Calculated properties

We ran DD-r²SCANH with spin-orbit coupling on cubic perovskite SnBaO3 and found that its lowest direct band-to-band transition energy minus band gap in DD-r2SCANH is 0.38 eV.

We ran r²SCAN+rVV10 with HSE06 band edges on P42/mbc SeO2(100) on Pnma BaBr2(001) and found that its valence band offset of SeO2 with respect to BaBr2 is -1.68 eV and its conduction band offset of SeO2 with respect to BaBr2 is -1.86 eV.

When orthorhombic Au2Li (space group Cmcm) is calculated with DFT (r2SCAN), the real part of the dielectric function at 633 nm is -12 and the imaginary dielectric function ε2(633 nm) is 13.

We ran r²SCAN+U on monoclinic RbVF4·2H2O (space group C2/c) and found that its vibrational free energy at 50 K is 141 meV atom⁻¹, its vibrational free energy at 100 K is 139 meV atom⁻¹, its vibrational free energy at 200 K is 128 meV atom⁻¹, its vibrational free energy at 298 K is 112 meV atom⁻¹, its vibrational free energy at 600 K is 30 meV atom⁻¹ and its vibrational free energy at 1000 K is -124 meV atom⁻¹.

We ran anisotropic Eliashberg theory in r²SCAN on tetragonal AlScY2N (space group P4/mmm) (spin-orbit: if heavy) and found that its anisotropic Eliashberg Tc (r2SCAN, with any spin-orbit correction) is 0.0 K.

We ran DFT (r2SCAN) on Na4Tb3PuS8 (space group R-3m) and found that its electron effective mass in the ab plane is 7.1 m_0.

When monoclinic TlRb2Sb2 (space group C2/m) is calculated with r²SCAN+rVV10, the Drude plasma energy ħΩ_p is 1.96 eV, the √⟨v_F²⟩ is 3.42 ×10⁵ m/s, the figure of merit ρ0λ is 48.1 ×10⁻¹⁶ Ω m², the lowest plasma frequency ωp is 1.35 eV, the plasma frequency along the direction where it is highest is 2.45 eV and the resistivity–mean free path product along the best axis is 31.5 ×10⁻¹⁶ Ω m².

Measurements on BaBrF (P4/nmm) find an optical gap of 7.6 eV (excitation spectrum threshold). When matlockite-type BaBrF is calculated with r²SCAN+rVV10, the calculated Eg is 5.31 eV.

When triclinic Zr4Li3F19 (space group P-1) is calculated with DFT (r2SCAN), the minimum lithium–fluorine bond distance d_min is 1.89 Å and the minimum zirconium–fluorine bond distance d_min is 1.94 Å.

We ran r²SCAN+rVV10 on triclinic C9H18B10 (space group P-1) and found that its splitting of the top two valence bands is 0.00 eV.

We ran r²SCAN+rVV10 shifted to the HSE06 gap on cubic Sr3SbI3 (space group Pm-3m) and found that its refractive index extrapolated to infinite wavelength is 2.24, its ε∞ is 5.00, its refractive index at 589 nm is 2.62, its direct absorption onset at α = 1 μm⁻¹ is 1.93 eV, its calculated energy difference ΔE (absorption onset minus band gap) is 0.01 eV and its direct absorption onset at α = 10 μm⁻¹ is 2.44 eV.

When tetragonal ZnRh2Sc (space group P4/mmm) is calculated with DFT (r2SCAN), the CIE 1976 lightness is 75, the a* value is -1, the b* is -2 and the CIE 1976 a,b chroma is 2.

We ran r²SCAN+rVV10 with HSE06 band edges on the hexagonal AlN (0001)A/trigonal SrMg2N2 (0001) heterojunction and found that its valence band offset of AlN with respect to SrMg2N2 is -1.85 eV and its conduction band offset of AlN with respect to SrMg2N2 is 0.847 eV.

When Ba3BrCl5 (space group Amm2) is calculated with hybrid DFT (HSE06) (remark: doubtful: it includes the strain energy of another functional's geometry), the mixing energy relative to BaBr2 and BaCl2 in the P-62m structure is 17.20 meV atom⁻¹.

When cubic RuHf3CN3 (space group Pm-3m) is calculated with DFT (PBEsol), the lowest optical-branch frequency at the BZ center (negative for an imaginary mode) is -121.0 cm⁻¹.

We ran r²SCAN+rVV10 on the interface between In (101) and MnP-structured NiSi (011) and found that its interface separation energy is 1.69 J m-2, its Wad (capped at 2γ_metal) is 1.03 J m-2, its θc is 0 deg and its interlayer distance at the interface is 2.05 Å.

We ran r²SCAN+DMFT at 600 K with a fixed double counting, paramagnetic on tetragonal V2TiC (space group P4/nmm) (double counting: fixed, bands: r2scan, kelvin: 600) and found that its DMFT spectral gap in the paramagnetic state is 0.0 eV, its m*/m_band (DMFT) is 1.23, its DMFT-calculated electronic heat capacity coefficient per f.u. is 10.4 mJ/(mol K²), its max. long-lived local moment mz (DMFT, PM phase) is 0.28 μB and its largest instantaneous local magnetic moment along one axis from DMFT is 1.86 μB.

When a Mg_Al center in orthorhombic Al4Mg2Si5O18 (space group Cccm) (8k site at (0.25, 0.25, 0.25)) is calculated with hybrid DFT (HSE06) (remark: further charges may be stable), the charge-state transition level (-1/0) referenced to the VBM is 0.93 eV and the charge-state transition level (-1/0) under the CBM is 5.79 eV.

We ran r²SCAN+U on tetragonal CrZnMg6O8 (space group P4/mmm) and found that its formation enthalpy is -2.67 eV/atom.

We ran DD-RSH-CAM on a F_S center in monoclinic Ag4P2S7 (space group C2/c) (crystallographic site 8f, atomic coordinates (0.0, 0.37, 0.6)) and found that its charge-state transition level (-1/+1) referenced to the VBM is 2.08 eV and its charge-state transition level (-1/+1) under the CBM is 1.31 eV.

We ran r²SCAN + spin-orbit coupling on triclinic H6OF4 (space group P-1) and found that its spin splitting ΔEVB is 0.00 meV, its spin-splitting parameter α of the valence band is 0.00 eV Å, its spin splitting of the conduction band is 0.00 meV and its spin-splitting strength α in the conduction band is 0.00 eV Å.

When rhombohedral CoCdC2O6 (space group R-3) is calculated with DFT (r2SCAN), the lattice parameter a is 4.796 Å and the lattice constant c is 15.55 Å.

When orthorhombic Sr2OIF (space group Cmme) is calculated with r²SCAN+rVV10, the electron effective mass is 0.45 m_0.

When a Sb_Te center in tetragonal ordered BeTe0.75Se0.25 (space group P-4m2) (1a site (0, 0, 0), most favorable growth conditions for the defect) is calculated with r²SCAN with HSE06 band edges, the E_f(q = 0, EF = E_VBM) is 1.38 eV and the E_f(q = -1, EF = E_VBM) is 1.85 eV.

We ran r²SCAN+rVV10 on Ba2Ge2Se5 (space group Pnma) (at 600 K) and found that its cutoff frequency for 50% of the phonon heat transport is 26 cm⁻¹ and its cutoff frequency for 90% of the phonon heat transport is 64 cm⁻¹.

When rhombohedral IrAuS2 (space group R-3m) is calculated with optB88-vdW, the lowest optical-branch frequency at the BZ center (negative for an imaginary mode) is 72.01 cm⁻¹.

When amorphous (Al2O3)0.227(SiO2)0.454(HfO2)0.319 is calculated with r²SCAN+rVV10 (remark: a learned potential made the glass), the material density is 4.545 g/cc, the Young's modulus E is 109.540 GPa, the cation coordination number (mean) is 4.744, the mean nearest-neighbour bond distance is 1.847 Å and the formation energy per atom is -3.220 eV/atom.

When AuSb2P (space group Pmm2) is calculated with DFT (r2SCAN), the density of states at the Fermi energy including spin-orbit interaction is 0.28 per eV per atom.

We ran r²SCAN+D3(BJ) on C12H8AgN5O3 (space group C2) (at 3 GPa) and found that its hole conductivity effective mass (directional harmonic mean) is 3.951 m_0.

We ran DFT (r2SCAN) on monoclinic Ru2Mg3Y2 (space group C2/m) and found that its density of states at the Fermi energy is 0.63 per eV per atom.

We ran DFT (r2SCAN) on tetragonal SnNi2LaAs (space group P4/nmm) and found that its wavelength of the reflectance dip is 400 nm and its reflectance at the dip minimum is 35 %.

When monoclinic AlAu6Zr2 (space group C2/m) is calculated with DFT (r2SCAN) (remark: metallic, and in good metals electrons carry most of the heat), the B/G ratio is 4.00, the longitudinal wave speed cL is 3.79 km/s, the transverse sound velocity is 1.64 km/s, the average elastic wave velocity vm is 1.85 km/s, the T_Debye is 210 K and the minimum phonon thermal conductivity is 0.57 W/(m·K).